crystal & symmetry & system & functional & remark & static dielectric constant κ & lab value \\
\hline
LuZnPO & R-3m & on the lattice of LaZnPO & DFT (PBEsol) & doubtful & 32 & - \\
KCl & - & - & BLYP & - & 6 & static permittivity 4.84 (tabulated) \\
BeZnTe2 & P-4m2 & uniaxial strain ε = +1.6% along [110] & DFT (PBEsol) & - & 10 & - \\
spinel CdCr2O4 & Fd-3m & - & r²SCAN+U and HSE06 & - & 10 & - \\
CaAl6(SO4)4(OH)12 & R-3m & - & r²SCAN and r²SCAN+rVV10 & - & 7 & - \\
V2SiO5 & Fddd & - & PBEsol+U & - & 10 & - \\
CaBi2ZrO6 & R3 & at 1.5 GPa & r2SCAN meta-GGA & - & 37 & - \\
YVO3 & C2/c & - & r²SCAN+U and HSE06 & - & 18 & - \\
BaZrHf2O7 & C2 & - & DFT (PBEsol) & - & 23 & - \\
Ca2Ru3O8 & C2/m & - & r²SCAN and HSE06 & - & 14 & - \\
AgFe2GaTe4 & I-42m & - & r²SCAN+rVV10 and PBEsol+U & - & 12 & - \\
C2H6SeSCl2 & P21 & - & r²SCAN and r²SCAN+rVV10 & - & 7 & - \\
BeTe & F-43m & - & PBEsol+D3(BJ) & - & 8 & - \\
ZnSc2O4 spinel & - & - & r2SCAN meta-GGA & - & 16 & - \\
MgZn4Te5 & I-4m2 & - & DFT (PBEsol) & - & 11 & - \\
Ba2ZnO3 & C2/c & - & r2SCAN meta-GGA & - & 19 & - \\
hexagonal GeO2 & - & uniaxial strain ε = -0.8% along [1-100] & r2SCAN meta-GGA & - & 6 & unstrained GeO2 (P42/mnm): static permittivity 14.5 (single crystal, in the basal plane, infrared reflectance) \\
AuSiP & R3m & - & r2SCAN meta-GGA & - & 13 & - \\
La3Cu3Sb4 & I-43d & - & r2SCAN meta-GGA & - & 28 & - \\
Zn2InTaN4 & Pmn21 & - & r2SCAN meta-GGA & - & 12 & - \\
double perovskite La2ZnPtO6 & - & - & r2SCAN meta-GGA & - & 21 & - \\
CuBS2 & I-42d & - & r2SCAN meta-GGA & - & 9 & - \\
NbSbO4 & Pna21 & - & r²SCANh & - & 62 & - \\
apatite-type Sr5V3O12Br & - & - & r2SCAN meta-GGA & - & 11 & - \\